Experimental results

As measured, Nd2CuO4 (I4/mmm, Z = 2, diffraction) is found to have a unit cell volume of 189.4 Å³.